Reported measurements

When CdSeO3 (Pnma, 20 atoms per cell, 298 K, diffraction) is measured, the unit-cell volume is 268.7 Å³, or 13.43 Å³ per atom.
When SmAl3Pd2 (P6/mmm, Z = 1, diffraction) is measured, the unit-cell volume is 106.6 Å³, or 17.76 Å³ per atom.